Crystal; Space group; System; Theory; Remark; Result; experiment
B4Ba2S13Sr5; #15; -; r2SCAN; -; "hole mass (at 13° from a) 7.0 m_e; hole mass (at 13° from the normal to the ab plane) 10 m_e; hole mass (along b) 20 m_e"; -
CaTiPb2O6; P4mm; +0.75% biaxial strain in the (001) plane; PBEsol; -; volume 13.9 Å³ per atom; -
RbSc5Te8; #12; hole transport; r2SCAN + spin-orbit coupling; The undoped crystal's own electrons and holes change the coefficient by 10 μV/K or more up to 10¹⁹ per cm³ at 600 K and up to 10¹⁹ at 900 K, and the second set's often at heavier doping and lower temperature too. Those values hang on the gap, and on giving electrons and holes the same relaxation time. r2SCAN usually makes a gap too narrow. HSE06 gives these bands a gap of 0.71 eV; "Seebeck coefficient at 900 K (doping 1e+18 per cm³) 108 μV/K; Seebeck coefficient at 900 K (doping 1e+19 per cm³) 177 μV/K; Seebeck coefficient at 900 K (doping 1e+20 per cm³) 183 μV/K; Seebeck coefficient at 900 K (doping 1e+21 per cm³) 49 μV/K"; -
bilayer LuCl(OH)2 (group 62); -; -; r2SCAN+rVV10; this method failed a lab check: normal stiffness; normal stiffness 164.9 GPa/nm; -
O4SnTi; #8; -; r2SCAN; signs depend on the cell's orientation; "ions' part of the Pockels coefficient (r33) 8.00 pm/V; ions' part of the Pockels coefficient (r42) 4.62 pm/V; ions' part of the Pockels coefficient (r11) -2.96 pm/V; ions' part of the Pockels coefficient (r62) -3.05 pm/V; ions' part of the Pockels coefficient (r13) 2.89 pm/V; ions' part of the Pockels coefficient (r51) 2.72 pm/V"; -
Ta2V3P2; C2/m; -; r2SCAN; -; "elastic constant (C44) 146 GPa; elastic constant (C55) 122 GPa; elastic constant (C66) 150 GPa; elastic constant (C15) 11.7 GPa; elastic constant (C25) 6.7 GPa; elastic constant (C35) -1.0 GPa"; -
W2CoPt4Cu; P4/mmm; -; SevenNet-0 (machine-learned potential); -; "elastic constant C44 93.23 GPa; Poisson's ratio (Hill average) 0.380; longitudinal speed of sound in a polycrystal 4.436 km/s; transverse speed of sound in a polycrystal 1.949 km/s; elastic Debye temperature 267.1 K"; -
Ni12AlSn3; P4/mmm; -; r2SCAN; -; "plasma frequency 1.93 eV; rms Fermi velocity 1.86 ×10⁵ m/s; resistivity times mean free path 29.3 ×10⁻¹⁶ Ω m²; lowest plasma frequency 1.52 eV; highest plasma frequency 2.11 eV; resistivity times mean free path along best axis 24.2 ×10⁻¹⁶ Ω m²"; -
GeSe; #63; in the GeTe lattice; r2SCAN+rVV10; without LO-TO splitting; highest zone-center phonon 286 cm⁻¹; unstrained GeSe (gamma, hexagonal layered, P63mc): highest zone-centre phonon 269 cm⁻¹ (Raman spectroscopy)
Na2UTe2O10; C2/m; -; r2SCAN; -; mean longitudinal polar phonon 60 meV; -
Al2In2PAsSb2; Fmm2; -; PBEsol; -; formation energy -0.18 eV per atom; -
Ba3MoO9Sc2; #164; T = 600 K; r2SCAN; -; "frequency below which heat is carried in 100 nm grains (50%) 85 cm-1; frequency below which heat is carried in 100 nm grains (90%) 321 cm-1"; -
Sb (0001) [R-3m]/LaAlO3 (110) [Pm-3m] interface; -; -; r2SCAN+rVV10; -; "shortest distance across 3.12 Å; interface dipole 0.04 eV"; -
BrCl5Sr3; #12; -; a hybrid's calculation of manganese's light (HSE06 ΔSCF on r2SCAN+U's structure, scaled to measurement); -; energy of Mn²⁺'s emission 2.14 eV; -
B2 AlRh; #221; (110)-plane biaxial strain: -2%; TPSS; -; calculated band gap 0.00 eV; -
PdS2; #12; hole transport; HSE06 + spin-orbit coupling; -; "Seebeck coefficient at 900 K (doping 1e+18 per cm³) 153 μV/K; Seebeck coefficient at 900 K (doping 1e+19 per cm³) 435 μV/K; Seebeck coefficient at 900 K (doping 1e+20 per cm³) 260 μV/K; Seebeck coefficient at 900 K (doping 1e+21 per cm³) 90 μV/K"; -
(101) Ga2PSb surface; #122; outermost layer a half layer of Sb, subsurface Ga; r2SCAN; -; "mean surface energy 0.87 J/m²; empty surface states below conduction bottom 0.26 eV; mean tensile surface stress averaged over directions 1.3 N/m"; -
Ga2La2OSc2; #139; -; r2SCAN; -; volume 22.5 Å³ per atom; -
BaSe2; #15; temperature: 300; Boltzmann equation in r2SCAN+rVV10; -; "mean lattice thermal conductivity at 300 K by the Boltzmann equation in r2SCAN 0.99 W/(m K); lattice thermal conductivity in its worst direction at 300 K by the Boltzmann equation in r2SCAN 0.86 W/(m K); ratio of the best direction's lattice thermal conductivity to the worst's at 300 K by the Boltzmann equation in r2SCAN 1.32; mean width of the phonons, as a share of their frequency, at 300 K by the Boltzmann equation in r2SCAN 3.74 %; share of the lattice thermal conductivity that is tunnelling between modes at 300 K by the Boltzmann equation in r2SCAN 24.45 %"; -
CaLa5Sn3; #193; -; r2SCAN; -; bulk modulus 46 GPa; -
(010) GeNd3Te2 surface; #70; -; RPBE; -; adsorption energy of H by RPBE 0.17 eV; -
AgAuTiZr; #99; -; r2SCAN; -; calculated band gap with spin-orbit coupling 0.00 eV; -
O3Rb3SeV; #11; -; r2SCAN shifted to the HSE06 gap; -; "refractive index at long wavelengths 1.84; electronic permittivity 3.37; refractive index at 589 nm 1.89; birefringence at long wavelengths 0.089; birefringence at 589 nm 0.132; Abbe number 19"; -
GaInMgSc; #47; -; r2SCAN; -; "nearest neighbours (Mg–In) 3.01 Å; nearest neighbours (Sc–Ga) 3.01 Å"; -